Simulation summary

We ran hybrid DFT (HSE06) on Cd3AsCl2Br (space group Pm) and found that its calculated minimum direct band gap is 1.642 eV.
We ran DD-RSH-CAM on triclinic Cu2HPSe4 (space group P1, No. 1) and found that its calculated minimum direct band gap is 1.323 eV.
We ran TASK on orthorhombic Pd2Se3 (space group Cmcm, No. 63) and found that its calculated minimum direct band gap is 0.559 eV.
When rhombohedral MgCdS2 (space group R3m, No. 160) is calculated with evGW0@r2SCAN, the calculated minimum direct band gap is 3.476 eV.
When beta-plumbic oxide (ε_[100] = +0.75%, uniaxial) is calculated with hybrid DFT (HSE06), the calculated minimum direct band gap is 0.506 eV, the strain-induced change in total energy is 0.164 meV/atom and the stress along the uniaxial loading direction (positive for tension) is 0.533 GPa.
We ran WC on monoclinic KC2N2I (space group C2/m, No. 12) and found that its calculated minimum direct band gap is 4.713 eV.
When monoclinic PbSi4O9 (space group C2, No. 5) is calculated with hybrid DFT (HSE06), the calculated minimum direct band gap is 4.964 eV, the isotropic shear modulus μ (Hill approximation) is 80.22 GPa, the Hill-averaged Young's modulus is 203.3 GPa, the ν_VRH is 0.267, the polycrystalline longitudinal sound velocity is 7.150 km s⁻¹ and the transverse wave speed cT in a polycrystalline solid is 4.030 km s⁻¹.
When rhombohedral In2GaAl2P5 (space group R3m, No. 160) is calculated with r2SCAN+D3(BJ)-ATM, the calculated minimum direct band gap is 1.542 eV.
When CuAlTe2 (space group I-42d) (+3% biaxial strain in the (100) plane) is calculated with DFT (r2SCAN), the calculated minimum direct band gap is 1.425 eV. When unstrained CuAlTe2 (chalcopyrite, I-42d) is measured, the band gap is 2.06 eV (300 K).
When RbBaSb (space group F-43m) is calculated with SCAN0, the calculated minimum direct band gap is 2.558 eV.
When rhombohedral SrAl2ZrO6 (space group R32, No. 155) (in the unit cell of BaAl2ZrO6) is calculated with PBE0@PBE, the calculated minimum direct band gap is 6.048 eV.
When Na2HfWO6 (space group R-3) is calculated with HISS+SOC, the calculated minimum direct band gap is 4.574 eV, the isotropic shear modulus μ (Hill approximation) is 61.60 GPa, the Hill-averaged Young's modulus is 162.1 GPa, the elastic modulus C11 is 273.7 GPa, the elastic modulus C12 is 74.50 GPa and the elastic modulus C13 is 92.45 GPa.
We ran LDA (VWN) on BN (space group Fmm2) (+4.5% shear strain between [100] and [010]) and found that its calculated minimum direct band gap is 4.376 eV. When BN (hexagonal (h-BN), P63/mmc) is measured, the smallest direct gap is 6.4 eV (film, 300 K, photocurrent spectroscopy).
When tetragonal hafnium monosulfide (space group I41md, No. 109) is calculated with HISS, the calculated minimum direct band gap is 0.564 eV.
We ran hybrid DFT (HSE06) on orthorhombic Rb2K2SeS (space group Pmn21, No. 31) (-1% equibiaxial strain in (010)) and found that its calculated minimum direct band gap is 3.079 eV.
When monoclinic YScO4 (space group Cm, No. 8) (-1% equibiaxial strain in (010)) is calculated with r2SCANh, the calculated minimum direct band gap is 5.268 eV.
We ran hybrid DFT (HSE06) on monoclinic BaSiSe3 (space group C2/m, No. 12) and found that its calculated minimum direct band gap is 3.305 eV.
We ran evGW0@r2SCAN on orthorhombic In2Al2AsSb3 (space group Pmm2, No. 25) and found that its calculated minimum direct band gap is 1.124 eV.
We ran HISS on triclinic C17H13F3O5S (space group P-1, No. 2) and found that its calculated minimum direct band gap is 2.653 eV and its directionally averaged hole effective mass (harmonic mean) is 1.849 mₑ.
We ran HSE12s on orthorhombic germanium disulphide (space group Fdd2, No. 43) (ε_[010] = -1.6%, uniaxial) and found that its calculated minimum direct band gap is 3.686 eV, its strain-induced change in total energy is 1.305 meV/atom and its stress along the uniaxial loading direction (positive for tension) is -0.909 GPa.
When GaAlB6N8 (space group Pmm2) (at 1 GPa) is calculated with DFT (r2SCAN), the calculated minimum direct band gap is 2.774 eV.
When tetragonal Li2ClI (space group I-42d, No. 122) (+3% equibiaxial strain in (001)) is calculated with vdW-DF3-opt1, the calculated minimum direct band gap is 4.332 eV.
We ran HSE06@PBE on orthorhombic Ge2SSe (space group Pmc21, No. 26) and found that its calculated minimum direct band gap is 1.683 eV. When Ge2SSe (alloy, Pnma) is measured, the smallest direct gap is 1.38 eV (polarised absorption and photoreflectance).
When orthorhombic CaZnSSe (space group Pmm2, No. 25) is calculated with evGW0@r2SCAN, the calculated minimum direct band gap is 3.405 eV.
We ran DFT (r2SCAN) on NaYSeTe (space group I212121) (+0.8% biaxial strain in the (001) plane) and found that its calculated minimum direct band gap is 2.680 eV.
We ran TASK on triclinic K2Sb2SSe3 (space group P1, No. 1) and found that its calculated minimum direct band gap is 2.465 eV.
When rhombohedral Cd2HgZnS4 (space group R3m, No. 160) (ε_[1-100] = +2%, uniaxial) is calculated with evGW0@r2SCAN, the calculated minimum direct band gap is 1.508 eV.
When 9R perovskite barium metasilicate (+1.5% equibiaxial strain in (0001)) is calculated with DFT (r2SCAN), the calculated minimum direct band gap is 4.145 eV.
When R-Nb2O5 (space group C2/m) (+1.2% uniaxial strain along [001]) is calculated with hybrid DFT (HSE06), the calculated minimum direct band gap is 4.569 eV, the directionally averaged hole effective mass (harmonic mean) is 1.905 mₑ, the strain-induced change in total energy is 0.961 meV/atom and the stress along the uniaxial loading direction (positive for tension) is 2.114 GPa. When unstrained Nb2O5 (orthorhombic, Pbam) is measured, the band gap is 3.5 eV.
We ran r2SCANh on rhombohedral CBrAs (space group R3m, No. 160) (-1% equibiaxial strain in (0001)) and found that its calculated minimum direct band gap is 3.984 eV.
We ran DFT (r2SCAN) on orthorhombic Ga6AsSb5 (space group C222, No. 21) and found that its calculated minimum direct band gap is 0.355 eV.
We ran GLLB-SC on trigonal CaBiAsO6 (space group P312, No. 149) (-1% equibiaxial strain in (11-20)) and found that its calculated minimum direct band gap is 3.849 eV.